Simulation summary

compound & space group & system & method & remark & result & experiment \\
\hline
InGaS2 & P-3m1 & sheet, 3 layers & CHGNet 0.3.0+D3(BJ) (machine-learned potential) & - & cleavage energy 0.41 J/m^2 & - \\
In$_4$Pt$_2$Y$_5$ & Pbam & - & PBEsol, Reuss's bound at 300 K & - & Reuss lower bound on the bulk modulus at room temperature from GGA-PBEsol 74 GPa & - \\
CaCu5-type Co$_5$Y & - & - & r²SCAN, from the Fermi surface & - & ⟨ω$_p$⟩ 4.04 eV & - \\
Pt & Fm-3m & at 10 GPa & PBEsol & - & unit-cell edge length a 3.875 Å; D$_{calc}$ 22.26 g/cm^3; mean NN distance 2.740 Å; d$_{min}$(Pt–first shell) 2.740 Å; maximum first-shell Pt–neighbour separation r$_{max}$ 2.740 Å; volume change -3.127 % & Pt (Fm-3m) at ambient pressure: a = 3.924 Å (291 K, X-ray diffraction); Pt (cubic, Fm-3m) at ambient pressure: density 21.45 g/cm³ (293 K) \\
PtIBr & Pc & - & r²SCAN+D4 & - & enthalpy of formation -0.20 eV/atom & - \\
ZnMgO$_2$ & P$\bar{6}$m2 & -1% (0001) biaxial strain & HSE06@PBE & - & calculated direct gap E$_g$,dir 3.874 eV & ZnMgO2 (alloy, P63mc): band gap 4.5 eV (film) \\
rock-salt tantalum monocarbide & - & under 8 GPa pressure & LDA (VWN) & - & density of states within about 0.2 eV of the Fermi energy 0.304 states/eV per atom; mean Fermi speed 9.852 10⁵ m/s & - \\
Ni$_4$TiP$_2$ & P4$_2$/mnm & - & r2SCAN & - & D$_{calc}$ 7.09 g/cm^3; decomposition energy (negative if stable) 15 meV per atom; atomization energy per atom 5.02 eV/atom; DOS at the Fermi level 0.73 per eV per atom & - \\
Au$_2$RbGe$_2$ & Cmcm & - & PBE & - & enthalpy of formation -0.18 eV/atom & - \\
CdPb$_2$Te$_3$ & P$\bar{3}$m1 & - & PET-OMAD-S (machine-learned potential) & - & VRH shear modulus G 16.97 GPa; modulus of elasticity (Hill average) 45.01 GPa; second-order elastic constant C$_{11}$ 63.74 GPa; second-order elastic constant C$_{12}$ 31.39 GPa; second-order elastic constant C$_{13}$ 35.26 GPa; second-order elastic constant C$_{33}$ 57.96 GPa & - \\
BaI$_8$ & P2/m & - & PBE & - & V/N 191.1 Å³/atom & - \\
MoTi$_3$Y$_2$O$_{12}$ & P2$_1$/c & - & r2SCAN & - & low-frequency dielectric constant 67.6 & - \\
ZrCuBaRbO$_4$ & P4/nmm & - & r²SCAN, of the electrons alone, at long wavelengths & - & RI 2.062; birefringence Δn 0.092 & - \\
PbMg2O4 & Imma & - & r2SCAN & - & D$_{calc}$ 6.16 g/cm^3; decomposition energy (negative if stable) 38 meV per atom; atomization energy per atom 4.61 eV/atom & - \\
PdCu$_2$Cs$_4$S$_6$ & C2/m & temperature: 800 & PET-MAD, by classical dynamics & - & average coefficient of linear thermal expansion between 300 K and 800 K from MD simulations using a universal machine-learning potential 31.1 ppm/°C & - \\
Ga$_2$PAs & P3m1 & neutral vacancy on the gallium sublattice (site 5 of 6), 36-atom cell, chemical potentials of the pure elements & r2SCAN & doubtful: it includes the strain energy of another functional's geometry & E$_f$ 4.69 eV & - \\
stannous oxide & Pmn2$_1$ & 2D slab, 2-layer-thick film & rVV10 & - & cleavage energy 0.42 J/m^2 & - \\
Mn2NiPtSb2 & P-4m2 & - & r2SCAN & - & maximum local magnetic moment 4.00 μB; magnetisation μ$_{0M}$ 0.86 T; magnitude of the spin polarization at the Fermi level 47 %; min(E$_{non}$-FM) − E$_{FM}$ 136 meV per magnetic atom & - \\
Ti$_3$YN$_4$ & Pm$\bar{3}$m & - & PBEsol & - & compression modulus 249 GPa & - \\
hexagonal antiperovskite cesium auride oxide & P6$_3$/mmc & - & PBE & - & V/N 40.9 Å³/atom & volume 37.49 Å³/atom (diffraction) \\
RuY$_2$Ge$_2$ & C2/m & - & r2SCAN & - & D$_{calc}$ 6.83 g/cm^3; decomposition energy (negative if stable) 1 meV per atom; atomization energy per atom 5.34 eV/atom; DOS at the Fermi level 0.50 per eV per atom & - \\
CsBeF3 & Ama2 & - & r²SCAN0 & - & V/N 18.9 Å³/atom & CsBeF3 (Pnma): volume 18.54 Å³/atom (diffraction) \\
PtGeSe & Pca21 & - & r2SCAN & - & enthalpy of formation -0.62 eV/atom & - \\
Os$_2$Lu & P6$_3$/mmc & - & LDA & - & V/N 16.7 Å³/atom & - \\